CaPdZn₂Ge (Imm2) by DFT (r2SCAN) => ΔH_f -0.50 eV atom⁻¹
NaBeScTe₃ (Cmcm) by hybrid DFT (HSE06) => calculated direct gap E_g^dir 1.66 eV, calculated E_gap with SO coupling 1.25 eV, calculated minimum direct band gap with spin-orbit coupling 1.33 eV
CaY₄Bi₅ (Immm) by r²SCAN+rVV10 => K_0 54 GPa
RaGdFe₂O₅ (P4/mmm) by r²SCAN+U => minimum Fe–O interatomic distance 2.01 Å, minimum Gd–O interatomic distance 2.45 Å, minimum Ra–O interatomic distance 2.81 Å
LiNb₃O₈ (Cm) by DFT (r2SCAN) (remark: without LO-TO splitting) => highest Γ-point phonon frequency 963 1/cm
CuGe₂P₃ (Cc) by DFT (r2SCAN) => EFG V_zz (Cu) -1.80 ×10²¹ V/m², Cu-site field-gradient asymmetry parameter 0.94, Cu quadrupolar coupling constant C_Q (absolute value) 9.55 MHz, Cu NQR frequency ν_NQR (highest line) 5.43 MHz
MnGe(BO₃)₂(01-12) surface (R-3), B-terminated, with O beneath, from the bulk band edges by r²SCAN+U => conduction band minimum below the vacuum level 3.13 eV
AgInSeS (I2₁2₁2₁) by r²SCAN+rVV10 => mean phonon frequency ⟨ω⟩ for Ag atoms 69 1/cm, mean phonon frequency ⟨ω⟩ for In atoms 123 1/cm, mean phonon frequency ⟨ω⟩ for Se atoms 149 1/cm, mean phonon frequency ⟨ω⟩ for S atoms 249 1/cm
HfZr₂RhAu₂Al₃ (Amm2) by DFT (r2SCAN) => EFG V_zz (Hf) -12.1 ×10²¹ V/m², Hf quadrupolar coupling constant C_Q (absolute value) 986 MHz, Hf NQR frequency ν_NQR (highest line) 206 MHz, EFG V_zz (Zr) -5.37 ×10²¹ V/m², Zr-site field-gradient asymmetry parameter 0.70
6H-CdI2 (P3m1), at 300 K by r²SCAN+rVV10 => phononic part of the thermal conductivity 1.0 W/m-K, lattice thermal conductivity κ_pure of isotopically pure material 1.0 W/m-K, phonon thermal conductivity for a grain size of 100 nm 0.83 W/m-K, lattice thermal diffusivity 0.87 mm²/s, C_V/V 1.14 MJ/(m³ K), heat-capacity-weighted anharmonic linewidth (% of frequency) 6.3
cubic Ta₃Al₂C(100)/trigonal CdAs₂O₆(10-10) interface by r²SCAN+rVV10 => shortest interatomic distance across the interface 1.78 Å, interface dipole barrier -2.22 eV
YScZn (I4mm) by DFT (r2SCAN) => net magnetization 0.00 Bohr magnetons per atom
inverse Heusler Fe₂CoSi (F-43m) by DFT (r2SCAN) => net magnetization 1.31 Bohr magnetons per atom [observed: saturation moment per atom 1.248 μB (inverse Heusler Xa (Hg2CuTi type))]
FePd₆Zn₂ (P4₂/mnm) by DFT (r2SCAN) => density of electronic states at ε_F 0.37 per eV per atom
TaCrAl (Imma) by DFT (r2SCAN) => Ta 5d partial density of states at the Fermi level per eV per Ta atom 0.87, Cr 3d partial density of states at the Fermi level per eV per Cr atom 0.59, Al 3p partial density of states at the Fermi level per eV per Al atom 0.15
RbLiCeBr6 (P-31c) by r²SCAN+rVV10 shifted to the HSE06 gap => refractive index in the long-wavelength limit 1.84, electronic dielectric constant 3.38, refractive index at a wavelength of 589 nm 1.96, static electronic birefringence 0.033, optical anisotropy Δn (589 nm) 0.053, direct absorption onset at α = 1 μm⁻¹ 2.83 eV
Sc₂CrRe₃ (R-3m) by DFT (r2SCAN) => bulk resistivity times mean free path along the axis where the product is largest 56.4 ×10⁻¹⁶ Ω m²
In2RuO5 (C2/m) by DFT (r2SCAN) => ρ_calc 7.02 g/cm^3, energy above the lowest-energy combination of other phases 95 meV atom⁻¹, cohesive energy per atom 4.67 eV atom⁻¹, electronic density of states at the Fermi level N(E_F) 0.14 per eV per atom
PuRuGaH2 (Cmcm) by DFT (r2SCAN) => Ga quadrupolar coupling constant C_Q (absolute value) 15.3 MHz, Ga NQR frequency ν_NQR (highest line) 7.87 MHz, EFG V_zz (H) 0.59 ×10²¹ V/m², H-site field-gradient asymmetry parameter 0.19, H quadrupolar coupling constant C_Q (absolute value) 0.041 MHz, H NQR frequency ν_NQR (highest line) 0.032 MHz
AgMg(110)–rock salt-type NaF(001) interface by r²SCAN+rVV10 (remark: this method failed a lab check: a work of adhesion's change between two substrates) => separation work 0.37 J m⁻², metal–substrate work of adhesion W_a (not exceeding 2σ_metal) 0.37 J m⁻², Young contact angle θ_Y 132 degrees
C18H13Cl2NO2 (P-1) by r²SCAN+rVV10 => ΔE_hull 253 meV atom⁻¹, cohesive energy per atom 5.19 eV atom⁻¹, ρ_calc 1.53 g/cm^3
CoNi₅ (P4/mmm), under uniaxial strain of +0.8% in the [110] direction by DFT (r2SCAN) => lowest Γ-point phonon frequency excluding acoustic modes (imaginary reported as negative) 112.2 1/cm
P63mc MoN(10-10) on F-43m BeTe(100) by r²SCAN+rVV10 => shortest interatomic distance across the interface 1.57 Å
RuIrTe₄ (P2₁/c) by DFT (r2SCAN) => minimum Ru–Te interatomic distance 2.65 Å, minimum Ir–Te interatomic distance 2.68 Å